Compound  Symmetry  Case  measured  Method  Remark  Result
VSe5  Cmcm  Se–V antisite pair, charge: 0  -  r2SCAN+rVV10  -  total energy change on exchanging the positions of two nearby atoms 2.04 eV
(001)-oriented Ta5B2P surface  I4/mcm  top layer 2 Ta, then TaB2  -  r2SCAN meta-GGA  -  E_vac − E_F 4.52 eV
Cu2Mg Laves phase  -  -  formation enthalpy = -33.55 kJ/mol (calorimetry)  DFT (PBE)  -  E_form -0.15 eV/atom
Zr6SnPb  P-3m1  2 + 2 superlattice  -  DFT (PBEsol)  -  D(E) averaged from about 0.4 eV below to about 0.4 eV above E_F 0.965 states/eV per atom
Pt2HfSc  Cmcm  -  -  r2SCAN meta-GGA  -  spectral extent of optical hyperbolicity 0.00 eV; average interband dielectric loss factor ε″ over the 800–2500 nm band 38
alpha-strontium carbodiimide  -  -  -  GW (G₀W₀@r2SCAN)  -  calculated direct gap E_g^dir 6.57 eV; quasiparticle weight at the valence band maximum 0.80; spectral weight of the quasiparticle peak at the CBM 0.86; calculated band-gap energy (incl. SOC) 5.96 eV; calculated lowest direct bandgap including spin-orbit interaction 6.57 eV
Sr3PbNiO6  R-3c  -  -  r2SCAN+U  -  11 component of the elastic stiffness tensor in Voigt notation 190 GPa; 12 component of the elastic stiffness tensor in Voigt notation 71.8 GPa; 13 component of the elastic stiffness tensor in Voigt notation 55.1 GPa; 33 component of the elastic stiffness tensor in Voigt notation 251 GPa; 44 component of the elastic stiffness tensor in Voigt notation 52.1 GPa; 14 component of the elastic stiffness tensor in Voigt notation 10.8 GPa
FeLaN2  P3121  -  -  r2SCAN meta-GGA  -  B/G 2.11; longitudinal elastic wave velocity (v_l) 5.95 km s⁻¹; transverse acoustic velocity 3.21 km s⁻¹; Debye-averaged speed of sound 3.58 km s⁻¹; Debye characteristic temperature 434 K; amorphous limit of the lattice thermal conductivity 1.1 W m-1 K-1
NpHBr6  C2/m  -  -  r2SCAN+rVV10  -  minimum H–Br interatomic distance 1.71 Å; minimum Np–Br interatomic distance 2.63 Å
Li2PtO3 (lithium platinate)  C2/m  -  -  r2SCAN meta-GGA  -  average Li Bader charge 0.91 e; average Pt Bader charge 1.53 e; average O Bader charge -1.12 e
AlGaLaCa  F-43m  -  -  r2SCAN meta-GGA  -  DOS at E_F 0.64 per eV per atom
PdCa3Ba  I4mm  -  -  DFT (PBEsol)  -  lowest zone-center optical phonon frequency (negative if imaginary) 56.75 1/cm
SiO2(001) [P43212] covered by polar orthorhombic ZrO2(100)  -  -  -  r2SCAN+rVV10  -  d_min (film–substrate) 1.60 Å
orthorhombic perovskite scandium orthoaluminate  -  -  -  r2SCAN meta-GGA  -  largest ω_LO among the polar modes 811 1/cm
diamond (carbon)  -  substitutional Ge atom neighboring a C self-interstitial  -  HSE06 hybrid DFT  -  binding energy for Ge_{C}× + C_{i}• → (Ge_{C}–C_{i})• (energy cost of separating the pair) 1.23 eV; binding energy for Ge_{C}× + C_{i}× → (Ge_{C}–C_{i})× (energy cost of separating the pair) 1.38 eV; binding energy for Ge_{C}× + C_{i}′ → (Ge_{C}–C_{i})′ (energy cost of separating the pair) 2.55 eV
Fe4O3F5  Cm  -  -  r2SCAN+U  -  opposite-spin valence band edge below the VBM 0.96 eV; opposite-spin conduction band edge above the CBM 0.12 eV
ordered ZnGeAs0.5P1.5  C2  conduction electrons  -  HSE06 with spin–orbit coupling  -  Seebeck coefficient at 300 K and a carrier concentration of 1e+18 cm⁻³ -518 μV/K; Seebeck coefficient at 300 K and a carrier concentration of 1e+19 cm⁻³ -323 μV/K; Seebeck coefficient at 300 K and a carrier concentration of 1e+20 cm⁻³ -154 μV/K; Seebeck coefficient at 300 K and a carrier concentration of 1e+21 cm⁻³ -56 μV/K
NbTa2Ge6  C222  -  -  r2SCAN meta-GGA  -  ratio of absorption cross-section to particle volume for a small sphere suspended in water at wavelengths of 400 to 700 nm 7.5 μm²/μm³; ratio of absorption cross-section to particle volume for a small sphere suspended in water at wavelengths of 700 to 1350 nm 3.7 μm²/μm³
RuUS3  Pnma  -  -  r2SCAN meta-GGA  -  magnetic moment 0.00 μB/atom
K2Mg2AsP  P4mm  Pr on K's site, site 1b at 0.5 0.5 0.28, in the growth that favours it most  -  r2SCAN+rVV10 with HSE06 band edges  -  ΔH_f (E_F = E_VBM + E_g/2) 1.30 eV
InFe3O6  Pc  -  -  r2SCAN meta-GGA  -  largest altermagnetic splitting between spin-up and spin-down bands 0.18 eV; mean altermagnetic spin-splitting energy ⟨ΔE⟩ 0.035 eV; energy gain of the most stable altermagnetic configuration over the lowest non-altermagnetic one 17.7 meV per magnetic atom
ZrSi2O6  C2/c  for T = 600 K  -  r2SCAN meta-GGA  -  median mean free path Λ of thermal energy carriers 14 nm; thermal-conductivity-weighted median phonon group velocity 3.4 km s⁻¹; median phonon lifetime (heat-carrying modes) 4.2 ps
CrRbSe2  R3m  -  -  r2SCAN meta-GGA  -  energy above the ground-state hull 0.0 meV/atom; cohesion energy 3.41 eV/atom; mass density 4.93 g/cm³
PdNi3Zr2HfAs4  Pm  -  -  HSE06 with spin–orbit coupling  -  S_undoped(300 K) with DOS scattering -3 μV/K; S_undoped(600 K) with DOS scattering 3 μV/K; S_undoped(900 K) with DOS scattering 10 μV/K
La2NiRhB2N2  P-4m2  -  -  r2SCAN meta-GGA  -  E_form -1.16 eV/atom
Ba2In2O5  Ima2  Cl on O's site, site 8c at 0.14 0.05 0.47  -  HSE06 hybrid DFT  -  (+/0) defect level above the top of the valence band 2.17 eV; (+/0) defect level below the bottom of the conduction band 0.02 eV
P63/mmc MnBi(10-11) on P63mc BeO(11-20)  -  -  -  r2SCAN+rVV10  -  d_min (film–substrate) 2.08 Å; interface dipole Δ 0.52 eV
AgZnInSe3  Cm  at 300 K  -  r2SCAN+rVV10  -  κ_lat (a axis) 1.2 W m-1 K-1; κ_L along b 1.8 W m-1 K-1; κ_lat (c axis) 1.1 W m-1 K-1
ordered Hf2.5Zr0.5Zn2  P4/mmm  -  -  r2SCAN meta-GGA  -  bulk resistivity times mean free path along the axis where the product is largest 88.4 ×10⁻¹⁶ Ω m²
Sn2Cu2Mg2Ca  R-3m  119Sn Mössbauer effect  -  r2SCAN meta-GGA  -  Sn Mössbauer isomer shift with respect to CaSnO3 or SnO2 1.75 mm/s; tin quadrupole splitting Δ -0.32 mm/s; principal component of the electric field gradient at the tin site 3.85 ×10²¹ V/m²; EFG asymmetry parameter η at the Sn site 0.00
bixbyite diindium trioxide  Ia-3  O-site C neighboring In-site Zr  -  r2SCAN meta-GGA  C_O–Zr_In(+7) may not be converged; C_O(+6) may not be converged  binding energy for C_{O}•••••• + Zr_{In}• → (C_{O}–Zr_{In})••••••• (energy cost of separating the pair) -2.29 eV
C18H14N2O4S  P-1  -  -  r2SCAN+rVV10  -  nitrogen 2p occupation number per atom 3.6; barycentre of the filled part of the N 2p band referenced to the valence band edge E_v -4.14 eV; sulfur 3p occupation number per atom 3.9; barycentre of the filled part of the S 3p band referenced to the valence band edge E_v -2.90 eV